Calculated properties

DFT-r2SCAN run on hexagonal CeZnSi in P63/mmc, no. 194 finished: maximum local magnetic moment = 1.04 μ_B, magnetization = 0.23 T, abs(P(E_F)) = 7 %, energy gain of the FM state over the most stable alternative spin configuration = 34 meV per magnetic atom
DFT-PBEsol run on orthorhombic Hf2Al3 in Fdd2, no. 43 finished: mean linear thermal expansion coefficient at 300 K (full QHA, PBEsol) = 9.4 10⁻⁶/K, PBEsol thermal expansion mode cancellation ratio −α_neg/α_pos at 300 K = 0.0 %
HSE06@PBE run on alpha-GeTe in R3m, no. 160 finished: computed band-gap energy = 0.8 eV [experimental value: band gap 0.6 eV (distorted rock salt)]
PET-OMat-S (machine-learned potential) run on Ti2CSn MAX phase in P63/mmc, -1% uniaxial strain along [0001] finished: cell volume per atom = 15 Å^3/atom
DFT-r2SCAN run on tetragonal SrLa2MnS5 in I4/mcm, no. 140 finished: maximum local magnetic moment = 3.96 μ_B, magnetization = 0.00 T, energy gain of the FM state over the most stable alternative spin configuration = -28.4 meV per magnetic atom
r2SCAN+rVV10 run on rhombohedral Ta3As2Te2 in R-3m, no. 166 finished: D_calc = 10.57 g/cm³, signed distance to the hull of all other phases (positive above) = 34 meV atom⁻¹, atomization energy per atom = 5.69 eV per atom, D(E_F) = 0.40 per eV per atom
r2SCAN+rVV10 run on NdPt4B in P6/mmm finished: E_f = -0.8 eV per atom
DFT-PBE run on TiMnCo in Imma finished: D_calc = 7.11 g/cm³, signed distance to the hull of all other phases (positive above) = 12 meV atom⁻¹, atomization energy per atom = 5.03 eV per atom, D(E_F) = 1.19 per eV per atom
DFT-HSE06 run on orthorhombic CsLaCdTe3 in Cmcm, no. 63 finished: computed smallest direct gap = 2.46 eV
the learned potential PET-OMATPES, at its own relaxed structure and not DFT's run on triclinic Fe2O3 in P-1, no. 2 finished: volume after relaxation with a machine learning potential = 10.93 Å^3/atom, formation energy ΔE_f with structures relaxed and evaluated by a machine-learned interatomic potential = -1.483 eV per atom, MLIP energy above competing phases (MLIP-relaxed structures) = 33 meV atom⁻¹ [experimental value: Fe2O3 (R-3c): volume 10.06 Å³/atom (diffraction); Fe2O3 (hematite, R-3c): formation enthalpy -824.4 kJ/mol (298 K)]
DFT-PBEsol run on WHfSi in I4mm finished: cell volume per atom = 16 Å^3/atom
DFT-r2SCAN run on tetragonal LaCoGe3 in I4mm, no. 107 finished: bulk modulus B = 103 GPa
r2SCAN+rVV10 run on tetragonal HfOF2 in I4122, no. 98 finished: D_calc = 4.70 g/cm³, signed distance to the hull of all other phases (positive above) = 159 meV atom⁻¹, atomization energy per atom = 6.69 eV per atom
PBEsol on HSE06 bands + spin-orbit coupling run on rhombohedral GaBP2 in R3m, no. 160, biaxial ε_∥ = +1%, (0001) plane finished: directionally averaged electron mobility at 300 K = 421.5 cm² V⁻¹ s⁻¹, mean μ_e in the strained plane at 300 K = 407.1 cm² V⁻¹ s⁻¹, mobility of electrons along the normal to the strained plane at T = 300 K = 450.1 cm² V⁻¹ s⁻¹, Tr(μ_h)/3 at T = 300 K = 509.3 cm² V⁻¹ s⁻¹, mean mobility of holes parallel to the strained plane at 300 K = 646.7 cm² V⁻¹ s⁻¹, out-of-plane hole mobility at 300 K (normal to the strain plane) = 234.6 cm² V⁻¹ s⁻¹
DFT-PBEsol run on PtTeSe in P3m1 finished: E_f = -0.4 eV per atom
DFT-r2SCAN run on SrZn2Ga2 in I4/mmm finished: E_f = -0.4 eV per atom
DFT-r2SCAN run on cubic Ag6PdCl8 in Fm-3m, no. 225 finished: maximum local magnetic moment = 1.25 μ_B, magnetization = 0.00 T, energy gain of the FM state over the most stable alternative spin configuration = -5.5 meV per magnetic atom
DFT-HSE06 run on cubic Cu6TiWS8 in F-43m, no. 216 finished: computed smallest direct gap = 2.29 eV
DFT-PBEsol run on rock-salt NaF, pressurized to 4.5 GPa finished: cell volume per atom = 11 Å^3/atom [experimental value: NaF (Fm-3m) at ambient pressure: volume 12.49 Å³/atom (341 K, diffraction)]
r2SCAN+SOC run on trigonal ordered Sc0.5Ga0.5N in P3m1, no. 156, in the ScInN2 lattice (remark: doubtful) finished: harmonic average of the effective mass of holes over crystal directions = 0.522 m₀
HSE (33% exact exchange) defect energies in mass action run on SnS:Na ([Na] = 10^18.46 cm⁻³, growth temperature 340 °C, anion share 1) (remark: in holes, at the solubility limit) finished: log10 doping limit (cm⁻³) = 19.20
r2SCAN+rVV10 run on NiCoTa2Te2 in R3m finished: D_calc = 9.48 g/cm³, atomization energy per atom = 5.50 eV per atom, D(E_F) = 0.341 per eV per atom
r2SCAN+rVV10 run on rhombohedral ordered Ga0.6Al0.4N in R3m, no. 160, biaxial ε_∥ = +1.5%, (0001) plane finished: harmonic average of the effective mass of holes over crystal directions = 0.572 m₀
DFT-PBEsol run on NiAs-type SnCu in P63/mmc, no. 194 finished: ρ(300 K) = 5 micro-ohm cm
DFT-PBEsol run on tetragonal CuAgBr2 in P4/mmm, no. 123 finished: computed band-gap energy = 0.0 eV
PET-OMat-S (machine-learned potential) run on trigonal La2S3 in P-3m1, no. 164 finished: directionally averaged lattice thermal conductivity κ_L at 300 K = 1.860 W/mK, κ_L perpendicular to c at 300 K = 1.721 W/mK, c-axis phonon thermal conductivity κ_ph at T = 300 K = 2.139 W/mK, lattice thermal conductivity (κ_xx + κ_yy + κ_zz)/3 at 300 K with one isotope per element = 1.863 W/mK [experimental value: La2S3 (γ, Th3P4-defect structure, I-43d): thermal conductivity 2.3 W/(m K)]
r2SCAN+D4 run on triclinic (H3PO)(PI3) in P1, no. 1 finished: D_calc = 3.59 g/cm³, signed distance to the hull of all other phases (positive above) = 117 meV atom⁻¹
DFT-PBEsol run on orthorhombic BaAg2Tl in Pmma, no. 51 finished: magnetic moment = 0.0 μB/atom
HSEsol run on monoclinic RaSrI4 in P21, no. 4 finished: cell volume per atom = 45 Å^3/atom
r2SCAN+rVV10 run on orthorhombic S2Br2 in Aea2, no. 41 finished: E_f = 0.0 eV per atom
DFT-r2SCAN run on monoclinic Li4Ni3FeO8 in C2/m, no. 12 finished: cell volume per atom = 8 Å^3/atom
r2SCAN+rVV10 run on orthorhombic SrZnSb2 in Pnma, no. 62 finished: D_calc = 5.97 g/cm³, signed distance to the hull of all other phases (positive above) = -13 meV atom⁻¹, atomization energy per atom = 3.00 eV per atom, D(E_F) = 0.05 per eV per atom